{"formula": "NaBaVF6", "sg": "P312", "xc": "rSCAN", "largest spin moment on one atom [μB]": 1.821}
{"formula": "Pd₂Se₃", "sg": "Cmcm, orthorhombic", "xc": "r2SCAN+rVV10 and r2SCAN", "mean electronic permittivity": 12.75}
{"formula": "CeO₂ (111) (Fm-3m)/ZrS₂ (0001) (P-3m1) stack", "xc": "r2SCAN+rVV10", "work of separation [J/m²]": 0.409, "shortest distance across [Å]": 3.32, "interface dipole [eV]": 0.354}
{"formula": "LaVO4", "sg": "P21/c", "experiment": "volume 13.90 Å³/atom (293 K, diffraction)", "xc": "vdW-DF-cx", "volume [Å³/atom]": 13.7}
{"formula": "Cd2SiO4", "sg": "R-3", "xc": "r2SCAN+rVV10", "magnetic moment [μB/atom]": 0.00}
{"formula": "SmNiIn", "sg": "P-62m, hexagonal", "xc": "r2SCAN meta-GGA", "highest phonon frequency [cm-1]": 208, "mean phonon frequency [cm-1]": 112, "Debye temperature of the mean phonon frequency [K]": 215, "widest phonon gap [cm-1]": 29, "zero point energy [meV/atom]": 20.9, "isochoric specific heat at 298 K [J/(g K)]": 0.225}
{"formula": "ScGa₇", "sg": "Fm-3m, cubic", "xc": "r2SCAN meta-GGA", "mean Bader charge (Sc) [e]": 1.42, "mean Bader charge (Ga) [e]": -0.20}
{"formula": "Hf₃TaB₄", "sg": "Pm, monoclinic", "xc": "r2SCAN meta-GGA", "plasma frequency [eV]": 4.67, "rms Fermi velocity [×10⁵ m/s]": 5.51, "resistivity times mean free path [×10⁻¹⁶ Ω m²]": 12.9, "lowest plasma frequency [eV]": 3.50, "highest plasma frequency [eV]": 6.33, "resistivity times mean free path along best axis [×10⁻¹⁶ Ω m²]": 7.13}
{"formula": "I-42d CuAlS2(101) on Fm-3m HfO2(111), fit 2", "xc": "r2SCAN+rVV10 with HSE06 band edges", "valence offset (film less substrate) [eV]": 3.15, "conduction offset (film less substrate) [eV]": 0.857}
{"formula": "ZrFe4Al", "sg": "F-43m", "xc": "r2SCAN, quasi-harmonic to first order", "mean linear thermal expansion at 300 K by r2SCAN [10⁻⁶/K]": 17.23, "mean linear thermal expansion from 300 to 1000 K by r2SCAN [10⁻⁶/K]": 19.0, "mean Grüneisen parameter at 300 K by r2SCAN": 2.16, "thermal pressure coefficient at 300 K by r2SCAN [MPa/K]": 6.11}
{"formula": "PaMnH₆", "sg": "R-3m, rhombohedral", "xc": "r2SCAN meta-GGA", "gap slope with pressure [meV/GPa]": 11.4, "calculated gap slope with log volume [eV]": -1.40, "calculated least direct gap slope with log volume [eV]": -2.35, "hydrostatic bulk modulus [GPa]": 123}
{"formula": "I4/mmm In(101) on P-3m1 La2O3(0001)", "xc": "r2SCAN+rVV10", "remark": "this method failed a lab check: work of separation", "work of separation [J/m²]": 0.55}
{"formula": "Cd₃ZnO₄", "sg": "Pmn2₁, orthorhombic", "case": "In incorporated on the Cd sublattice (InCd), on the 4b lattice site at 0.25, 0.33, 0.5", "xc": "HSE06 hybrid DFT", "remark": "further charges may be stable", "transition level above valence band (+1/0) [eV]": 1.29, "transition level below conduction band (+1/0) [eV]": 0.01}
{"formula": "NaCa₂GaCl₆", "sg": "R3, rhombohedral", "xc": "r2SCAN+rVV10", "energy above hull [meV/atom]": 76, "cohesive energy [eV/atom]": 3.88, "density [g/cm³]": 2.37}
{"formula": "Sr₂LaIr₉", "sg": "R-3m, rhombohedral", "xc": "r2SCAN meta-GGA", "interband ε2 (3 eV)": 16, "interband ε2 (5 eV)": 8.9}
{"formula": "InCr₄S₈", "sg": "F-43m, cubic", "xc": "r2SCAN with spin–orbit coupling", "spin magnetisation [T]": 0.50}
{"formula": "Sc4CoNi3Ga8", "sg": "Cm", "xc": "r2SCAN meta-GGA", "density of states within about 0.4 eV of the Fermi level [states/eV per atom]": 0.477}
{"formula": "Dy3ReO7", "sg": "C2221", "xc": "r2SCAN meta-GGA", "shear modulus [GPa]": 82.3, "Young's modulus [GPa]": 211, "Poisson ratio": 0.28, "density [g/cm³]": 9.04, "hydrostatic bulk modulus [GPa]": 156, "universal anisotropy index": 0.23}
{"formula": "Na₂CeNp₂S₆", "sg": "C2/m, monoclinic", "xc": "r2SCAN+rVV10", "energy above hull [meV/atom]": 56, "cohesive energy [eV/atom]": 5.09, "density [g/cm³]": 5.07, "formation energy with spin-orbit coupling [eV/atom]": -1.893}
{"formula": "MgMn₈Si₁₀O₃₀", "sg": "P1, triclinic", "xc": "r2SCAN+U shifted to the HSE06 gap", "calculated onset above band gap [eV]": 0.60, "onset of direct absorption at 10 per μm [eV]": 6.33, "direct absorption at 589 nm [per μm]": 0.00, "efficiency of an ideal solar cell 0.5 μm thick by direct absorption [%]": 11.7}
{"formula": "Al₂CS", "sg": "I-42d, tetragonal", "xc": "r2SCAN+rVV10", "density [g/cm³]": 2.69, "energy above competing phases [meV/atom]": -22, "cohesive energy [eV/atom]": 5.30}
{"formula": "Cs₂RbTlCl₄", "sg": "P2/m, monoclinic", "xc": "r2SCAN+rVV10", "formation energy [eV/atom]": -2.01}
{"formula": "Ag₂Cr₂O₇", "sg": "P-1, triclinic", "xc": "r2SCAN shifted to the HSE06 gap", "refractive index at long wavelengths": 2.50, "electronic permittivity": 6.27, "refractive index at 589 nm": 2.86, "birefringence at long wavelengths": 0.394, "birefringence at 589 nm": 0.657, "onset of direct absorption at 1 per μm [eV]": 2.56}
{"formula": "ScAgSe₂", "sg": "P2/m, monoclinic", "xc": "r2SCAN meta-GGA", "electron effective mass [m_e]": 0.76}
{"formula": "Mg2Cd2S3Se", "sg": "R3m", "case": "on the lattice of Mg2Zn2S3Se", "xc": "HSE06 hybrid DFT", "onset of strong absorption (10 per μm) [eV]": 4.650, "reflectance at 589 nm [%]": 14.57, "refractive index at 589 nm": 2.235, "extinction coefficient at 589 nm": 0.000, "refractive index at 193 nm": 2.976, "extinction coefficient at 193 nm": 1.014}
{"formula": "Li₂HfF₆", "sg": "P-31m, trigonal", "case": "T = 300 K", "xc": "r2SCAN meta-GGA", "lattice thermal conductivity (a) [W/(m K)]": 3.1, "lattice thermal conductivity (b) [W/(m K)]": 3.1, "lattice thermal conductivity (c) [W/(m K)]": 3.8}
{"formula": "Ba₃Sr₃AgZn₂", "sg": "P-62m, hexagonal", "xc": "r2SCAN meta-GGA", "magnetic moment [μB/atom]": 0.03}
{"formula": "Hf₃PbC", "sg": "Cmcm, orthorhombic", "xc": "DFT (PBEsol)", "formation energy [eV/atom]": -0.56}
{"formula": "MgPd₂In₃", "sg": "Cmcm, orthorhombic", "xc": "r2SCAN meta-GGA", "quadrupole coupling size (Pd) [MHz]": 22.9, "highest NQR line (Pd) [MHz]": 6.37}
{"formula": "film of Cu₃NbS₄ (100) (P-43m) on NaCl (100) (Fm-3m)", "xc": "r2SCAN+rVV10 with HSE06 band edges", "valence offset (film less substrate) [eV]": 2.45, "conduction offset (film less substrate) [eV]": -1.65}
{"formula": "Cs₂LiScCl₆", "sg": "R-3m, rhombohedral", "case": "Zr incorporated on the Sc sublattice (ZrSc), on the 3b lattice site at 0, 0, 0.5", "xc": "r2SCAN+rVV10 with HSE06 band edges", "remark": "further charges may be stable", "transition level above valence band (+1/0) [eV]": 4.02, "transition level below conduction band (+1/0) [eV]": 1.39}
{"formula": "MgSO₄", "sg": "Cmcm, orthorhombic", "case": "vanadium incorporated on the Mg sublattice", "xc": "r2SCAN with HSE06 band edges", "unpaired electrons (charge +2)": 1, "unpaired electrons (charge +1)": 2, "unpaired electrons (charge 0)": 3}